Task: estimate the DFT (r2SCAN) result for Ag1 Cu7 in P4/mmm, No. 123.
Answer: L* (CIELAB colour) 86 and a* 1

Q: What does r²SCAN+rVV10 give for Fm-3m Pt(110) on Amm2 La4O4Se3(100)?
A: The shortest interatomic distance across the interface is 2.08 Å and the interfacial dipole is 2.06 eV.

Task: estimate the r²SCAN+SOC result for a Sb substitutional on As (Sb_As) in As1 Au1 C2 Ta4 in P-6m2, No. 187 (1 in 4).
Answer: mean density of states in a window of roughly ±0.4 eV centred on EF 0.337 states/eV per atom

Q: What does r²SCAN+U give for Bi3 Mn2 Ni1 O9 in C2/c, No. 15?
A: The absolute local spin moment on Ni including SOC is 1.63 μ_B, the absolute local spin moment on Mn including SOC is 3.14 μ_B and the total spin moment (SOC included) is 8.99 μB per formula unit.

Q: What does DFT (r2SCAN) give for B1 Ba1 Ga1 Ir2 in I4mm, No. 107?
A: The mean imaginary part of the interband dielectric function from 800 to 2500 nm is 17.

Q: What does r²SCAN with HSE06 band edges give for a N substitutional on S (N_S) in B4 Ca1 S7 in Pmn2_1, No. 31 (site 4b at 0.24 0.84 0.51) (remark: further charges may be stable)?
A: The (0/-) acceptor level above the valence band is 0.59 eV and the (0/-) acceptor level below the conduction band is 3.19 eV.

Q: What does MACE-MPA-0 (machine-learned potential) give for the (110) surface of MnNi2Ga3 in P4/mmm (7.7 Å film)?
A: The γ_surf is 1.07 J m⁻².

Q: What does DFT (r2SCAN) give for Co1 Rh7 in Fm-3m, No. 225 (remark: not the ground state)?
A: The softest optical mode frequency at q = 0 (negative if unstable) is 117.5 cm⁻¹.

Task: estimate the r²SCAN shifted to the HSE06 gap result for Cd1 K1 Na1 O2 in C2/m, No. 12.
Answer: calculated absorption onset energy minus bandgap 0.07 eV, energy at which direct absorption first reaches 10 per micrometre 3.17 eV, direct optical absorption coefficient α at λ = 589 nm 0.00 per μm and theoretical maximum power conversion efficiency of a 0.5 μm thick solar cell from direct absorption 16.7 %

Task: estimate the DFT (PBEsol) result for ordered AlAs0.4P0.6 in R3m, No. 160 (+1.5% biaxial strain in the (0001) plane, other dimensions held).
Answer: softest optical mode frequency at q = 0 (negative if unstable) 59.75 cm⁻¹, average high-frequency dielectric constant 8.861, n∞ (orientational average) 2.977 and birefringence (ne − no) -0.021

Q: What does DFT (r2SCAN) give for Au2 Pt1 in P-3m1, No. 164?
A: The C11 is 266 GPa, the C12 is 158 GPa, the C13 is 157 GPa, the C33 is 247 GPa, the C44 is 23.3 GPa and the C14 is -9.7 GPa.

Q: What does SG4 give for BeCdPb2Bi4 in I-4?
A: The V/N is 34.9 Å3/atom.

Q: What does r²SCAN with spin–orbit coupling give for holes in Ba3 S2 Te1 in P-3m1, No. 164?
A: The maximum power factor per unit relaxation time (PF/τ) at 300 K is 3.6 ×10¹⁰ W/(m K² s), the maximum power factor per unit relaxation time (PF/τ) at 600 K is 7.3 ×10¹⁰ W/(m K² s) and the maximum power factor per unit relaxation time (PF/τ) at 900 K is 16 ×10¹⁰ W/(m K² s).

Task: estimate the DFT (r2SCAN) result for a triclinic Ag2Mo2O7(1-11) slab (top layer O, then Ag).
Answer: outward displacement of the outermost O atoms relative to the slab centre -0.18 Å

Task: estimate the r²SCAN+rVV10 result for Br5 Cs2 O1 Pa1 in I4mm, No. 107.
Answer: calculated Eg 3.10 eV

Task: estimate the hybrid DFT (HSE06) result for Al1 Ir1 Mg1 Zr1 in F-43m, No. 216.
Answer: calculated direct band gap 1.98 eV, calculated Eg^SOC 1.44 eV and calculated direct band gap with SOC 1.93 eV

Q: What does PET-MAD-S 1.6 (machine-learned potential) give for Ge2 Hf1 Ta2 Zr1 in I4mm, No. 107?
A: The V/N is 18.4 Å3/atom.

Q: What does r²SCAN+rVV10 give for Hf (0001) on a Pd2Si (11−21) substrate?
A: The interfacial distance is 2.09 Å.

Task: estimate the DFT (r2SCAN) result for CaPtCuGa2 in P4/nmm.
Answer: Ca 3d PDOS at EF (states/eV/Ca atom) 0.40, Pt 5d PDOS at EF (states/eV/Pt atom) 0.24, Cu 3d PDOS at EF (states/eV/Cu atom) 0.099, Ga 4s PDOS at EF (states/eV/Ga atom) 0.064 and Ga 4p PDOS at EF (states/eV/Ga atom) 0.49

Q: What does DFT (r2SCAN) give for Mg3 Sc1 in P4/mmm, No. 123?
A: The B0 is 44 GPa.

Q: What does DFT (r2SCAN) give for Cu1 O4 Sr2 in I4/mmm, No. 139?
A: The EFG tensor eigenvalue Vzz for Sr is -0.81 ×10²¹ V/m², the asymmetry parameter η of the Sr EFG tensor is 0.00, the Sr quadrupolar coupling constant CQ (absolute value) is 6.00 MHz, the position of the highest-frequency peak in the strontium NQR spectrum is 1.00 MHz, the EFG tensor eigenvalue Vzz for Cu is 2.95 ×10²¹ V/m² and the asymmetry parameter η of the Cu EFG tensor is 0.00.

Task: estimate the MACE-MPA-0 (machine-learned potential) result for Ga1 La1 Pd1 in P-6m2, No. 187.
Answer: C44 25.36 GPa, isotropic Poisson ratio (VRH) 0.398, longitudinal wave speed cL in a polycrystal 3.374 km s⁻¹, transverse sound velocity vt of the polycrystalline aggregate 1.391 km s⁻¹ and elastic Debye temperature θD 164.3 K

Q: What does DFT (r2SCAN) give for N5 O1 Sc6 in C2/m, No. 12?
A: The C44 is 160 GPa, the C55 is 160 GPa, the C66 is 164 GPa, the C15 is 6.3 GPa, the C25 is -5.0 GPa and the C35 is 0.7 GPa.

Task: estimate the PBEsol+DMFT result for Cr3 Pt1 in Pm-3m, No. 221.
Answer: maximum PM-phase persistent d-shell moment 0.519 μ_B, maximum equal-time d-shell moment 2.131 μ_B and QP mass enhancement 1.523

Task: estimate the DFT (r2SCAN) result for Sr2Cu2S3 in C2/m (at 300 K).
Answer: median group velocity vg of the heat carriers in the direction of maximum thermal conductivity 1.9 km s⁻¹ and median τph (heat carriers, highest-κ direction) 7.6 ps

Task: estimate the PET-OMat-S (machine-learned potential) result for Co2 Rh3 Ru3 in Pmm2, No. 25 (at 7.5 GPa).
Answer: V/N 12.8 Å3/atom

Q: What does r²SCAN+rVV10 give for C16H16O5S in P-1, No. 2?
A: The calculated Eg is 2.97 eV.

Task: estimate the DFT (PBEsol) result for Mo1 Ni3 Pt4 in C2/m, No. 12 (remark: doubtful: it relaxed to a cell whose proportions differ from the given one's by over 8%).
Answer: mean density of states in a window of roughly ±0.4 eV centred on EF 1.350 states/eV per atom, degree of spin polarisation around EF -9.89 % and maximum atom-resolved spin moment 0.274 μ_B

Task: estimate the r²SCAN with spin–orbit coupling result for conduction-band electrons in C1 N2 Zn1 in R-3m, No. 166.
Answer: thermopower S with 1e+18 carriers/cm³ at 900 K -684 uV/K, thermopower S with 1e+19 carriers/cm³ at 900 K -486 uV/K, thermopower S with 1e+20 carriers/cm³ at 900 K -291 uV/K and thermopower S with 1e+21 carriers/cm³ at 900 K -119 uV/K

Q: What does DFT (r2SCAN) give for Fe1 In2 O6 Sn1 in R-3, No. 148 (spins alternating (10-10) planes)?
A: The net spin moment is 0.00 Bohr magnetons per atom.

Task: estimate the r²SCAN with HSE06 band edges result for a Co substitutional on Si (Co_Si) in HP3-SiS2.
Answer: (+/0) donor level above the valence band 0.62 eV, (+/0) donor level below the conduction band 3.58 eV, (0/-) acceptor level above the valence band 1.50 eV, (0/-) acceptor level below the conduction band 2.70 eV, (-/2-) double acceptor level above the valence band 2.65 eV and (-/2-) double acceptor level below the conduction band 1.55 eV

As measured, AlN (P63mc) has a volume of 10.43 Å³/atom (diffraction).
Q: What does MEAM (force field) give for B1 AlN?
A: The V/N is 8.6 Å3/atom.